Crystal & Space group & System & measured & Theory & Result \\
\hline
tetragonal TiNbSr$_2$O$_6$ & P4/mmm, No. 123 & neutral O-site vacancy (next to 2 Ti), pure-element reservoirs, 30-atom supercell & - & SevenNet-0 (machine-learned potential) & formation energy 5.3 eV \\
cubic ZnZr$_3$ & Pm-3m, No. 221 & - & - & isotropic Eliashberg theory in PBEsol & superconducting temperature by isotropic Eliashberg theory 1.0 K \\
rhombohedral VCrO$_3$ & R-3, No. 148 & start: r²SCAN & - & spin-polarised G₀W₀@r2SCAN (with PBEsol+U's spin-orbit coupling added) & splitting of the conduction edge between the spins by G0W0 from r2SCAN with spin-orbit coupling 0.00 eV; margin from the conduction edge up to the lowest empty d level by G0W0 from r2SCAN with spin-orbit coupling 0.00 eV \\
cubic PtEuH$_3$ & Pm-3m, No. 221 & - & - & r²SCAN & calculated band gap 0.0 eV \\
rhombohedral WLiO$_3$ & R3c, No. 161 & wavelength: 633, thickness: 200 & - & PBEsol, for the best-conducting or the mean polarisation & energy of the lowest plasmon for the best-conducting or the mean polarisation 2.43 eV \\
orthorhombic Pt$_2$ScSi & Cmcm, No. 63 & - & - & r²SCAN & volume 16 Å³ per atom \\
trigonal ordered Mg$_{0.5}$Zn$_{0.5}$Se & P3m1, No. 156 & biaxially strained by -0.5% in the (0001) plane & - & GGA-PBEsol & bulk modulus 57 GPa \\
rhombohedral AlGaO$_3$ & R32, No. 155 & - & AlGaO3 (alloy, R-3c): band gap = 6.45 eV (film, XPS energy-loss onset) & B3LYP & calculated widest gap near the Fermi level 6.346 eV; calculated gap between filled and empty levels 6.346 eV \\
orthorhombic TiTaHfO$_6$ & Imm2, No. 44 & - & - & LAK & largest spin moment on one atom 0.898 μB \\
trigonal BeBaPH & P3m1, No. 156 & (11-20) facet & - & r2SCAN+rVV10 & surface energy 0.7 J/m² \\
Ca in 30 nm of Ga19In17N36 & - & - & - & HSE06 multiphonon and radiative capture coefficients in Shockley-Read-Hall statistics & log10 of the SRH lifetime -6.00 s \\
monoclinic Ga$_2$Co$_2$Se$_2$S$_3$ & C2, No. 5 & - & - & r²SCAN & volume 21 Å³ per atom \\
UNi$_{2}$P$_{2}$ & I4/mmm & - & - & r²SCAN & largest atomic moment 2.16 μB; magnetisation 0.00 T; size of the spin polarisation at Fermi level 0.0 %; lead of parallel spins over the best other order -39 meV per magnetic atom \\
tetragonal BaGe$_2$P$_2$ & P4$_2$mc, No. 105 & - & volume = 24.66 Å³/atom (diffraction) & r²SCAN & volume 25 Å³ per atom \\
trigonal TaHfN$_2$ & P-3m1, No. 164 & - & - & GGA-PBEsol & lattice constant a 2.980 Å; lattice constant c 5.813 Å; density 14.39 g/cm³; mean distance to the nearest neighbour 2.235 Å \\
tetragonal HgMgLi & I4mm, No. 107 & - & - & r²SCAN & formation energy -0.3 eV per atom \\